Experimental results

CdS2 (Pa-3, 12 atoms per cell, powder) | measured | unit cell volume 250.4 Å³